First ionization energy
- Kr: 1351 kJ/mol
- C: 1086 kJ/mol
- Ir: 865 kJ/mol
- Au: 890 kJ/mol